First-principles data

| formula | space group | case | theory | remark | average volume per atom [A^3/atom] | expt. |
|---|---|---|---|---|---|---|
| silver gold telluride Ag3AuTe2 | R32 | - | PET-OMat-S (machine-learned potential) | - | 30.1 | Ag3AuTe2 (I4132): volume = 23.30 Å³/atom (diffraction) |
| strontium calcium cadmium phosphide Sr3CaCd4P6 | Cm | - | r2SCAN | - | 24.1 | - |
| Ti-Co-Ni-Sn compound TiCoNiSn | F-43m | - | r2SCAN | - | 14.1 | - |
| Rh-Cu compound RhCu4 | I4/m | - | HSE12s | - | 12.4 | - |
| cubic ReO3 | Pm-3m | - | r2SCAN | - | 13.1 | volume = 13.02 Å³/atom (diffraction) |
| scandium protactinium sulfide ScPaS3 | Cmcm | - | r2SCAN | - | 21.0 | - |
| Ag2HgSnTe2Se2 | C2 | - | r2SCAN+rVV10 | - | 30.2 | - |
| titanium niobium carbide Ti3NbC | C2/m | - | r2SCAN | - | 14.9 | - |
| calcium manganese fluoride CaMnF6 | R-3 | +1.5% biaxial strain in the (0001) plane | r2SCAN | doubtful: two programs disagree under PBEsol | 14.1 | - |
| vanadium chromium indium boride VCr2InB4 | Pmmm | - | PBEsol | - | 9.5 | - |
| BaMnPuSe4 | P21/m | - | r2SCAN+rVV10 | - | 27.0 | - |
| copper iridium oxide Cu3Ir4O12 | Im-3 | - | r2SCAN | - | 10.5 | - |